Pd₃NiRb₂F₁₂ [No. 5] | r2SCAN+U | energy separation to the next valence band of the same spin 0.02 eV
Ca₃UO₆ (tricalcium uranate) [No. 148], T/K = 300 | r²SCAN | 50% thermal conductivity accumulation frequency at 100 nm grain size 69 cm-1 | 90% thermal conductivity accumulation frequency at 100 nm grain size 246 cm-1
NdHO [P4/nmm] | r²SCAN | electron DOS mass m_de 0.52 m0 | conduction-band effective DOS at 300 K 9.4e+18 cm⁻³ | energy distance from the lowest conduction band to the next 0.38 eV | effective mass (holes) 0.66 m0 | hole density-of-states effective mass 0.65 m0 | hole effective density of states (Nv) at 300 K 1.3e+19 cm⁻³
Ta2MoS6 [P63/mcm] | r²SCAN | total magnetic moment per atom 0.00 μB per atom
Pb₅Ti₃ [No. 47] | PET-OMat-S (machine-learned potential) | formation energy 0.19 eV atom⁻¹
Ti₂Ba₃O₆ [No. 139] | r2SCAN+DMFT at 600 K, paramagnetic | DMFT mass renormalization 1.32 | DMFT instantaneous local magnetic moment 1.257 Bohr magnetons | E_g (DMFT, paramagnetic) 0.0 eV
TaInMg₂N₄ [No. 121] | HSE06 | calculated E_gap 3.16 eV
ZrIr4Zn2Ge [P4/mmm] | r²SCAN | elastic modulus c11 339 GPa | elastic modulus c12 164 GPa | elastic modulus c13 200 GPa | elastic modulus c33 290 GPa | elastic modulus c44 91.9 GPa | elastic modulus c66 137 GPa
NiTlAtO₆ [No. 149] | r2SCAN+U | ρλ along the worst axis 114 ×10⁻¹⁶ Ω m² | transport spin polarization 26 %
orthorhombic BeSiN2 [Pna21], O on N's site, site 4a at 0.08 0.13 0.38, in the growth that favours it most | r2SCAN with HSE06 band edges | defect formation energy at the valence band maximum (q = +1) -2.27 eV | defect formation energy at the valence band maximum (q = 0) 3.38 eV | defect formation energy at the valence band maximum (q = -1) 8.26 eV
SbAsSe₃ [No. 62], H in an interstitial position (Hᵢ) | r2SCAN+rVV10 with HSE06 band edges | charge-state transition level (+/-) referenced to the VBM 0.81 eV | charge-state transition level (+/-) under the CBM 0.12 eV
AuBaAs [No. 194], conduction electrons | r2SCAN with spin–orbit coupling (remark: The undoped crystal's own electrons and holes change the coefficient by 10 μV/K or more up to 10²⁰ per cm³ at 300 K, up to 10²⁰ at 600 K and up to 10²⁰ at 900 K, and the second set's often at heavier doping and lower temperature too. Those values, of which some even have their sign reversed, hang on the overlap, and on giving electrons and holes the same relaxation time. r2SCAN can close a real gap) | maximum power factor divided by relaxation time at 300 K 6.1 ×10¹⁰ W/(m K² s) | maximum power factor divided by relaxation time at 600 K 18 ×10¹⁰ W/(m K² s) | maximum power factor divided by relaxation time at 900 K 34 ×10¹⁰ W/(m K² s)
P6/mmm YCu5(0001) on F-43m CdS(111)A | r2SCAN+rVV10 (remark: this method failed a lab check: work of separation) | ideal work of separation 1.89 J m⁻²
C₂₈H₃₀MnN₆O₈S₂ [No. 2] | r2SCAN+rVV10 | average atomic basin volume of nitrogen from Bader analysis 14.7 Å3 | average atomic basin volume of hydrogen from Bader analysis 6.0 Å3 | average atomic basin volume of manganese from Bader analysis 10.1 Å3 | average atomic basin volume of carbon from Bader analysis 9.3 Å3 | average atomic basin volume of oxygen from Bader analysis 17.2 Å3 | average atomic basin volume of sulfur from Bader analysis 32.9 Å3
VNa₃O₃S [No. 161] | r²SCAN | hull distance 0.0 meV per atom | energy of cohesion 4.52 eV atom⁻¹ | D_calc 2.61 g/cm3
CaZrAs₂O₈ [No. 119] | r²SCAN | average frequency weighted by the Ca partial VDOS 268 cm-1 | average frequency weighted by the Zr partial VDOS 209 cm-1 | average frequency weighted by the As partial VDOS 338 cm-1 | average frequency weighted by the O partial VDOS 464 cm-1
NiYSb [No. 216] | HSEsol | cell volume per atom 20.4 Å3/atom [measured: volume 20.96 Å³/atom (diffraction)]
TiNiIrZn [F-43m] | r²SCAN | ε_2 at 0.5 eV excluding the intraband (Drude) term 54 | ε_2 at 0.75 eV excluding the intraband (Drude) term 40 | ε_2 at 1 eV excluding the intraband (Drude) term 20 | ε_2 at 1.25 eV excluding the intraband (Drude) term 21 | ε_2 at 1.5 eV excluding the intraband (Drude) term 21 | ε_2 at 2 eV excluding the intraband (Drude) term 18
Si2Se3S [Cm], P on Si's site | r2SCAN+rVV10 with HSE06 band edges | charge-state transition level (+/0) referenced to the VBM 1.38 eV | charge-state transition level (+/0) under the CBM 1.51 eV | charge-state transition level (0/-) referenced to the VBM 1.90 eV | charge-state transition level (0/-) under the CBM 0.99 eV
MnMgRbBr₅ [No. 15] | r2SCAN+U+rVV10 | electron DOS mass m_de 0.53 m0 | conduction-band effective DOS at 300 K 9.6e+18 cm⁻³ | energy separation to the next conduction band of the same spin 0.21 eV | effective mass (holes) 8.6 m0 | hole density-of-states effective mass 7.0 m0 | hole effective density of states (Nv) at 300 K 4.7e+20 cm⁻³
YFeNi2 [R-3m] | r2SCAN with spin–orbit coupling | orbital moment μ_L of Ni for spins parallel to the c axis 0.029 Bohr magnetons | orbital moment of Ni for a-axis magnetisation 0.034 Bohr magnetons
NH₄H₂PO₃ [No. 14] | r2SCAN+rVV10 | elastic modulus c44 10.6 GPa | elastic modulus c55 15.1 GPa | elastic modulus c66 12.4 GPa | elastic modulus c15 -5.6 GPa | elastic modulus c25 -4.6 GPa | elastic modulus c35 -5.2 GPa
In₂O₅Te [No. 14] | HSE06 | calculated E_gap 4.07 eV
AlBeLa₃S₇ [No. 173], missing S atom (VS), crystallographic site 6c, frac. coords. [0.11, 0.59, 0.28] | r2SCAN with HSE06 band edges (remark: further charges may be stable) | charge-state transition level (2+/+) referenced to the VBM 2.25 eV | charge-state transition level (2+/+) under the CBM 0.76 eV | charge-state transition level (+/0) referenced to the VBM 2.71 eV | charge-state transition level (+/0) under the CBM 0.30 eV